Task: estimate the LDA result for rhombohedral Ta₂BSe₂ (space group #166).
Answer: density of states within about 0.2 eV of the Fermi level 0.351 states/eV per atom

Q: What does r2SCAN give for γ-Si3N4 (space group Fd-3m) (+2.4% uniaxial strain along [001])?
A: The density is 3.985 g/cm³, the mean distance to the nearest neighbour is 1.807 Å, the shortest distance from Si to its first shell of neighbours is 1.781 Å, the longest distance from Si to its first shell of neighbours is 1.914 Å and the mean transverse strain is -0.592 %.
In the lab, unstrained Si3N4 (cubic spinel, Fd-3m) shows a density of 4 g/cm³ (X-ray density, X-ray diffraction).

Task: estimate the r2SCAN+rVV10 result for monoclinic palladium diselenide (space group #14).
Answer: rms displacement along one axis at 298 K (Pd) 0.114 Å and rms displacement along one axis at 298 K (Se) 0.110 Å

Q: What does r2SCAN+rVV10 give for rhombohedral KTbS₂ (space group #166)?
A: The bulk over shear modulus is 1.54, the longitudinal sound speed is 4.68 km/s, the transverse sound speed is 2.76 km/s, the mean sound speed is 3.06 km/s, the Debye temperature is 309 K and the minimum lattice thermal conductivity is 0.65 W/(m K).

Q: What does r2SCAN+U give for triclinic CoV₃Sb₂(PO₄)₆ (space group #1)?
A: The energy above hull is 62 meV/atom, the density is 3.63 g/cm³ and the formation energy with spin-orbit coupling is -2.279 eV/atom.

Q: What does r2SCAN give for hexagonal CaPd₃Pt₂ (space group #191)?
A: The width of hyperbolic range is 0.00 eV and the mean interband ε2 from 800 to 2500 nm is 42.

Task: estimate the WC result for rhombohedral RbLaO₂ (space group #166).
Answer: volume 19.4 Å³/atom
Experimentally, RbLaO2 (R-3m) has a volume of 19.82 Å³/atom (diffraction).

Q: What does PBEsol+SOC give for Mn9CoPt2 (space group P-3m1) (remark: not the ground state)?
A: The calculated band gap is 0.00 eV.